hexagonal CInTi₂ (P6₃/mmc), +1% (0001) biaxial strain / PBEsol / mean density of states in a window of roughly ±0.2 eV centred on EF 0.306 states/eV per atom / ΔE vs. the undeformed cell 3.126 meV per atom / direction-averaged in-plane stress σip (positive for tension) 3.364 GPa
YAcF6 (Pm-3) / r²SCAN / magnetization M 0.0 Bohr magnetons per atom
β-Li₃Sb / the RPA on the volume (on PBEsol's orbitals) / RPA atomic volume 17.10 A^3/atom; vs observed: volume = 17.75 Å³/atom (diffraction)
tetragonal Fe₂N₂Rb (I4/mmm) / r²SCAN / average volume per atom 14 A^3/atom
rhombohedral Se₂SnZn (R3m), 2D slab, 1-layer / PBE (remark: doubtful) / valence band maximum below the vacuum level 5.3 eV
orthorhombic O₃SiZn (Cmme), temperature: 1200 / PET-MAD corrected by r²SCAN / mean αL (300–1200 K) from MD with a DFT-corrected interatomic potential -2.3 ×10⁻⁶ K⁻¹ / difference between the largest and smallest axial thermal expansion coefficients over 300–1200 K from molecular dynamics with a DFT-corrected potential 8.0 ×10⁻⁶ K⁻¹ / magnitude of the average coefficient of linear thermal expansion between 300 and 1200 K 2.3 ×10⁻⁶ K⁻¹
hawleyite (CdS), +2% (111) biaxial strain / PBEsol / B0 55 GPa; vs observed: unstrained CdS (P63mc): bulk modulus = 62 GPa
tetragonal I₂LiTl (I4/mcm) / LDA / mass per unit volume 6.45 g/cc
perovskite KZnF3 (Pm-3m), at 12 GPa / PBEsol / Poisson's ratio (Voigt–Reuss–Hill average) 0.338 / longitudinal wave velocity of the polycrystalline aggregate 6.664 km s⁻¹ / transverse elastic wave velocity in the polycrystal 3.299 km s⁻¹ / Debye temperature from elastic constants 482.5 K; vs observed: KZnF3 (cubic perovskite, Pm-3m) at ambient pressure: Poisson's ratio = 0.289 (295 K, Hill average of measured single-crystal elastic constants, ultrasonic pulse), longitudinal speed of sound = 5.733 km/s (295 K, isotropic Hill average of measured single-crystal elastic constants, ultrasonic pulse), transverse speed of sound = 3.121 km/s (295 K, isotropic Hill average of measured single-crystal elastic constants, ultrasonic pulse); KZnF3 (perovskite, Pm-3m) at ambient pressure: Debye temperature = 437.3 K (295 K, from elastic constants, Hill average of measured single-crystal constants, ultrasonic pulse)
trigonal GeO₆TaY (P312) / PBE / theoretical minimum vertical gap between the valence and conduction bands 3.47 eV
B2 CoAl (Pm-3m), +0.8% biaxial strain in the (001) plane / PBEsol / resistivity ρ at 300 K 4 micro-ohm cm; vs observed: unstrained CoAl (Pm-3m): resistivity = 14 μΩ cm (295 K)
tetragonal BaCl₄Cr (I4₁md) / PBE / average volume per atom 32 A^3/atom
cubic Li₃PdSi (P2₁3) / r²SCAN+rVV10 / magnetization M 0.0 Bohr magnetons per atom
orthorhombic Ag₂HfS₃ (Cmce) / r²SCAN / E_f -1.0 eV atom⁻¹
orthorhombic AlNO₅P₂ (F222) / DD-r²SCANH / theoretical band gap Eg 10.2 eV
rhombohedral HfO₆Sr₄ (R-3c) / SCAN / theoretical minimum direct energy gap 4.260 eV
hexagonal AuGaY (P6₃/mmc) / PBEsol / mean density of states in a window of roughly ±0.2 eV centred on EF 0.449 states/eV per atom / shear modulus (VRH average) 52.62 GPa / Hill Young's modulus EH 134.0 GPa / Drude plasma energy ħω_p averaged over directions 5.197 eV / ωp (basal plane) 4.293 eV / Drude plasma frequency for light polarized along c 6.646 eV
rhombohedral BLaO₃ (R3m) / r²SCAN / magnetization M 0.0 Bohr magnetons per atom
tetragonal DyRh₂Sn (I4/mmm) / PBEsol, quasi-harmonic to first order / mean linear thermal expansivity at 300 K calculated with the PBEsol functional 11.3 ×10⁻⁶ K⁻¹ / mean linear CTE (300–1000 K, PBEsol) 11.7 ×10⁻⁶ K⁻¹ / Grüneisen γ (PBEsol, 300 K) 2.26 / isochoric thermal pressure coefficient at 300 K calculated with the PBEsol functional 5.21 MPa/K
hexagonal CePd₆Sb (P6₃/mmc) / r²SCAN (remark: the magnetic order is undecided) / maximum local magnetic moment 0.57 μB / volume magnetization μ0M 0.05 T / modulus of the electron spin polarization P(EF) 62 % / E(lowest non-FM order) − E(FM) -13 meV per magnetic atom
CsRbCl2 (Pmma) / r²SCAN+rVV10 / mass per unit volume 3.77 g/cc / ΔE vs. competing phases 7 meV per atom / atomization energy per atom 3.36 eV atom⁻¹
orthorhombic MgO₃Zn₂ (010) (Imm2), slab thickness = 4.8 Å / HSE06@PBE / theoretical minimum direct energy gap 3.929 eV; vs observed: MgO3Zn2 (alloy, P63mc): band gap = 3.99 eV (film, optical transmission)
monoclinic O₄Sr₃ (Cm) / r²SCAN (remark: without LO-TO splitting) / highest phonon wavenumber at q = 0 (without LO–TO splitting) 981 1/cm
rutile-type O₂Ta / optB86b-vdW / magnetization M 0.0 Bohr magnetons per atom